[GGA-PBEsol] KRbLaYTe₄ (space group P2/m), (001) in-plane biaxial strain of +1.6%: calculated smallest direct gap = 1.461 eV
[GW (G0W0 from PBE)] HfSnSe4 (space group P-3m1), +2% biaxial strain in the (0001) plane: calculated smallest direct gap = 1.655 eV
[r²SCAN] Al₃As₂Sb (space group Imm2), (010) in-plane biaxial strain of +4.5%: calculated smallest direct gap = 1.253 eV
[HSE] Au2CdSiTe4 (space group I-42m), on the lattice of Au2ZnSiTe4: calculated smallest direct gap = 0.510 eV
[evGW@r²SCAN] Na2LaSbTe3S (space group Pm): calculated smallest direct gap = 2.453 eV
[HSE12s] CuNbO3 (space group P21/c), +2% biaxial strain in the (001) plane, other dimensions held: calculated smallest direct gap = 2.281 eV, median energy of the optical transitions = 6.377 eV [measured: unstrained CuNbO3 (C2/m): smallest direct gap 2.09 eV (powder, diffuse reflectance)]
[LDA] LaH₂I (space group P3̄m1), [112̄0], [0001] shear strain component = +3.6%: calculated smallest direct gap = 2.420 eV
[rev-vdW-DF2] InAl₅AsSb₅ (space group P3m1), under 1.5 GPa pressure: calculated smallest direct gap = 0.538 eV
[HSE] Al₃VO₇ (space group R3m), using the Ga₃VO₇ cell parameters: calculated smallest direct gap = 4.885 eV, hole mass (harmonic mean over directions) = 2.170 m_e
[LDA] Zn₂HfPbO₆ (space group R3): calculated smallest direct gap = 1.106 eV
[HSE] ordered Ga₀.₂₅Al₀.₇₅N (space group P4̄m2), under biaxial strain of -3.6% in the (001) plane, other dimensions fixed: calculated smallest direct gap = 4.745 eV [measured: Ga0.25Al0.75N (alloy, wurtzite, P63mc): band gap 5.25 eV (film, 300 K, deep-UV photoluminescence)]
[LC-ωPBE] K₂InBiI₆ (space group R3): calculated smallest direct gap = 7.107 eV
[LDA] Sr3ZnSb2O9 (space group P-3m1): calculated smallest direct gap = 0.698 eV
[LDA] LaHgAsO (space group P4/nmm) (remark: doubtful: the gap is so narrow that the bands may be crossed or inverted): calculated smallest direct gap = 0.122 eV
[MVS] Ag2ScGaS4 (space group I-42m): calculated smallest direct gap = 2.010 eV
[HSE12s] Cu₂SiS₃ (space group Imm2): calculated smallest direct gap = 1.267 eV [measured: Cu2SiS3 (Cc): band gap 2.56 eV (powder)]